Calculated properties

We ran DFT-PBEsol on gamma′-Co3Ta and found that its min. optical phonon freq. at Γ (imag. as negative) is 172.4 cm-1, its average linear thermal expansion coefficient at 300 K is 7.891 10⁻⁶/K, its average Grüneisen parameter at 300 K is 1.903, its heat capacity Cp at 300 K is 95.84 J/(mol K) and its entropy at 298.15 K is 113.08 J/(mol K). When ThLaP2 [R-3m, no. 166] is calculated with r²SCAN, quasi-harmonic to first order, at constant pressure, with the electrons' part, if any, the CP (r²SCAN, T = 300 K) is 95.2 J/(mol K). We ran PBEsol, harmonic, at constant volume on SnPdS [P213, no. 198] and found that its vibrational heat capacity at 298 K from PBEsol harmonic phonon calculations is 69.6 J/(mol K). When V7O15 [P1, no. 1] is calculated with a learned potential, harmonic, at constant volume, on a structure that the potential relaxed and DFT didn't, the harmonic vibrational heat capacity at T = 298 K using a machine-learning force field (MLFF) is 396 J/(mol K). When ZnSe (F-43m) at ambient pressure is measured, the linear thermal expansion coefficient is 7.2 10⁻⁶/K (CVD), the Grüneisen parameter is 0.75 (high-temperature value, thermal expansion) and the heat capacity is 49 J/(mol K) (300 K). When ZnSe (α, F-43m) at ambient pressure is measured, the standard entropy is 68.1 J/(mol K) (298.15 K, Knudsen effusion). When zinc-blende ZnSe [F-43m] (at 3 GPa) is calculated with DFT-PBE, the average linear thermal expansion coefficient at 300 K is 5.935 10⁻⁶/K, the average Grüneisen parameter at 300 K is 0.719, the heat capacity Cp at 300 K is 47.40 J/(mol K) and the entropy at 298.15 K is 72.60 J/(mol K). We ran PBEsol, quasi-harmonic to first order, at constant pressure, with the electrons' part, if any on Li3In [Fm-3m] and found that its Cp at 300 K (PBEsol) is 93.6 J/(mol K). In experiments on CaF2 (Fm-3m) at ambient pressure, the linear thermal expansion coefficient is 19.5 10⁻⁶/K (293 K), the Grüneisen parameter is 1.83 and the heat capacity is 67.03 J/(mol K). In experiments on CaF2 (fluorite, Fm-3m) at ambient pressure, the standard entropy is 68.87 J/(mol K) (298 K). We ran DFT-PBEsol on α-calcium difluoride (CaF2) (at 4 GPa) and found that its min. optical phonon freq. at Γ (imag. as negative) is 279.2 cm-1, its average linear thermal expansion coefficient at 300 K is 14.79 10⁻⁶/K, its average Grüneisen parameter at 300 K is 1.656, its heat capacity Cp at 300 K is 65.94 J/(mol K) and its entropy at 298.15 K is 64.92 J/(mol K). We ran r²SCAN, harmonic on perovskite NiCaH3 and found that its high-to-low edge ratio of the lowest-lying vibrational band gap at the r2SCAN level (1 if no gap opens) is 2.69, its zero-point energy EZP from r2SCAN phonons is 120.7 meV atom⁻¹, its S_vib(298 K, r2SCAN) is 64.5 J/(mol K) and its octahedral rotation mode frequency (r2SCAN, negative means imaginary) is 695 cm-1. When CrCo2O6 [C2/m, no. 12] is calculated with PET-OMat, quasi-harmonic to first order, at constant pressure (on a structure that the potential relaxed and DFT didn't), the MLIP-predicted specific heat at constant pressure at 300 K is 162.9 J/(mol K). When Ru4SrSb12 [Im-3, no. 204] is calculated with a learned potential, quasi-harmonic to first order, at constant pressure, on a structure that the potential relaxed and DFT didn't, the MLIP-predicted specific heat at constant pressure at 300 K is 411 J/(mol K). As measured, Na3AlF6 (P21/c) has a melting point of 1008 °C. When cryolite (sodium aluminum hexafluoride) (Na3AlF6) is calculated with PET-MAD, by thermodynamic integration, the melting temperature from a universal interatomic potential is 1335 K, the latent heat of fusion (universal MLIP) is 117 kJ/mol and the ΔV/V on melting (uMLIP) is 21.4 %. We ran a learned potential, harmonic, on a structure that the potential relaxed and DFT didn't on InMg2SbN4 [Pmn21, no. 31] and found that its first phononic band gap edge ratio from a machine-learned interatomic potential (upper/lower, 1 when there is no gap) is 1.23, its zero-point energy from a machine-learned potential is 74.3 meV atom⁻¹ and its S_vib (298 K, MLIP) is 136.8 J/(mol K). We ran PBEsol, quasi-harmonic to first order, at constant pressure, with the electrons' part, if any on SnLu2C [P63/mmc, no. 194] and found that its Cp at 300 K (PBEsol) is 92.4 J/(mol K). We ran DFT-PBEsol on ZrNi2Si2 [Fmmm] and found that its average linear thermal expansion coefficient at 300 K is 8.342 10⁻⁶/K, its average Grüneisen parameter at 300 K is 1.698, its heat capacity Cp at 300 K is 111.45 J/(mol K) and its entropy at 298.15 K is 122.15 J/(mol K). In the lab, PbTiO3 (P4mm) shows a linear thermal expansion coefficient of -6.63 10⁻⁶/K (298 to 763 K, mean coefficient of the unit-cell volume), a heat capacity of 104.4 J/(mol K) (macedonite, 298.15 K) and a standard entropy of 26.75 cal/(mol K) (distorted CaTiO3 type, 298 K). When tetragonal lead(II) titanate (PbTiO3) [P4mm, no. 99] is calculated with DFT-PBEsol, the min. optical phonon freq. at Γ (imag. as negative) is 89.34 cm-1, the average linear thermal expansion coefficient at 300 K is 0.260 10⁻⁶/K, the average Grüneisen parameter at 300 K is 0.013, the heat capacity Cp at 300 K is 101.80 J/(mol K) and the entropy at 298.15 K is 124.15 J/(mol K). When In3P2Sb [I-4m2, no. 119] is calculated with PET-OMAD-S (machine-learned potential), the min. optical phonon freq. at Γ (imag. as negative) is 43.88 cm-1, the average linear thermal expansion coefficient at 300 K is 4.421 10⁻⁶/K, the average Grüneisen parameter at 300 K is 0.527, the heat capacity Cp at 300 K is 139.80 J/(mol K) and the entropy at 298.15 K is 220.68 J/(mol K). We ran PET-OMAD-S (machine-learned potential) on Ca2As [I4/mmm, no. 139] and found that its min. optical phonon freq. at Γ (imag. as negative) is 90.59 cm-1, its average linear thermal expansion coefficient at 300 K is 22.37 10⁻⁶/K, its α⊥c(300 K) is 29.66 10⁻⁶/K, its αc at 300 K is 7.779 10⁻⁶/K, its average Grüneisen parameter at 300 K is 1.803 and its heat capacity Cp at 300 K is 74.34 J/(mol K). When ordered Rb0.5K1.5S [P-4m2, no. 115] (element: K) is calculated with PBEsol, harmonic, at constant volume, the vibrational heat capacity at 298 K from PBEsol harmonic phonon calculations is 72.6 J/(mol K). We ran a learned potential, harmonic, on a structure that the potential relaxed and DFT didn't on PtIrGd2H4 [Amm2, no. 38] (element: H) and found that its first phononic band gap edge ratio from a machine-learned interatomic potential (upper/lower, 1 when there is no gap) is 5.09, its zero-point energy from a machine-learned potential is 121.1 meV atom⁻¹, its S_vib (298 K, MLIP) is 176.8 J/(mol K), its MLIP-predicted mean hydrogen phonon frequency is 1192 cm-1 and its rms displacement of H along one axis at 298 K from a machine-learned potential is 0.139 Å. When Ba(OH)2·H2O [Pm] is calculated with PBEsol, quasi-harmonic to first order, at constant pressure, with the electrons' part, if any, the Cp at 300 K (PBEsol) is 109.6 J/(mol K). As measured, Sc5Sn3 (P63/mcm) has a melting point of 1800 °C (DTA). We ran PET-MAD corrected by r²SCAN, by thermodynamic integration on Sc5Sn3 [P63/mcm] and found that its Tm is 2127 K, its enthalpy of fusion from a DFT-corrected potential is 255.2 kJ/mol and its ΔV_fus/V (interatomic potential with DFT correction) is 6.5 %. When PbGeF8 [C2/m, no. 12] is calculated with r²SCAN+rVV10, harmonic, the high-to-low edge ratio of the lowest-lying vibrational band gap at the r2SCAN level (1 if no gap opens) is 1.15, the zero-point energy EZP from r2SCAN phonons is 55.3 meV atom⁻¹ and the S_vib(298 K, r2SCAN) is 255 J/(mol K). When SnO2 (P42/mnm) is measured, the heat capacity is 53.2 J/(mol K) (298.15 K). We ran PBEsol, harmonic, at constant volume on rutile tin(IV) oxide (SnO2) [P42/mnm, no. 136] and found that its vibrational heat capacity at 298 K from PBEsol harmonic phonon calculations is 56.4 J/(mol K). We ran a learned potential, quasi-harmonic to first order, at constant pressure, on a structure that the potential relaxed and DFT didn't on Ga2Pd8LaLi6 [I4/mmm, no. 139] and found that its MLIP-predicted specific heat at constant pressure at 300 K is 389 J/(mol K). We ran PET-MAD, by thermodynamic integration on Zr5SiSb3 [P63/mcm] and found that its melting temperature from a universal interatomic potential is 2110 K, its latent heat of fusion (universal MLIP) is 294.3 kJ/mol and its ΔV/V on melting (uMLIP) is 10.6 %. We ran DFT-PBEsol on Mg2CaAs2 [P-3m1, no. 164] and found that its min. optical phonon freq. at Γ (imag. as negative) is 110.6 cm-1, its average linear thermal expansion coefficient at 300 K is 13.74 10⁻⁶/K, its α⊥c(300 K) is 11.71 10⁻⁶/K, its αc at 300 K is 17.79 10⁻⁶/K, its average Grüneisen parameter at 300 K is 1.301 and its heat capacity Cp at 300 K is 117.80 J/(mol K). We ran r²SCAN, harmonic on TlLaSe2 [R-3m] (element: Tl) and found that its high-to-low edge ratio of the lowest-lying vibrational band gap at the r2SCAN level (1 if no gap opens) is 1, its zero-point energy EZP from r2SCAN phonons is 17.3 meV atom⁻¹, its S_vib(298 K, r2SCAN) is 195.6 J/(mol K), its r2SCAN Tl-projected mean phonon frequency ⟨ω⟩ is 39 cm-1, its ⟨F⟩_Tl (r²SCAN) is 21 N/m and its RMS displacement of Tl along one axis at 0 K (r2SCAN) is 0.0475 Å. We ran PBEsol, quasi-harmonic to first order, at constant pressure, with the electrons' part, if any on CaZn2Si2 [I4/mmm] and found that its Cp at 300 K (PBEsol) is 118.0 J/(mol K). When BaPbF4 [R-3m] is calculated with r²SCAN, harmonic, at constant volume, the CV(298 K) from r2SCAN harmonic phonons is 140.4 J/(mol K). Experiment gives ZnS (F-43m) a standard entropy of 57.7 J/(mol K) (298 K, more stable of two crystalline forms). We ran PET-OMAD-S (machine-learned potential) on wurtzite zinc monosulfide (ZnS) and found that its entropy at 298.15 K is 58.72 J/(mol K). When ordered Ba0.25Sr0.75O [Pm-3m, no. 221] is calculated with PET-OMAD-S (machine-learned potential), the average linear thermal expansion coefficient at 300 K is 15.41 10⁻⁶/K, the average Grüneisen parameter at 300 K is 1.849, the heat capacity Cp at 300 K is 47.06 J/(mol K) and the entropy at 298.15 K is 63.18 J/(mol K). We ran PBEsol, harmonic on RhNbGe [Pnma, no. 62] (element: Ge) and found that its ratio of upper to lower edge frequency of the lowest phonon band gap (PBEsol, 1 if no gap) is 1.07, its PBEsol zero-point energy is 35.1 meV atom⁻¹, its S_vib (298 K, PBEsol) is 90.0 J/(mol K), its Ge-projected mean phonon frequency from PBEsol is 221 cm-1, its mean force constant of Ge (PBEsol) is 232 N/m and its Ge RMS thermal displacement per Cartesian direction at 0 K from PBEsol is 0.0356 Å.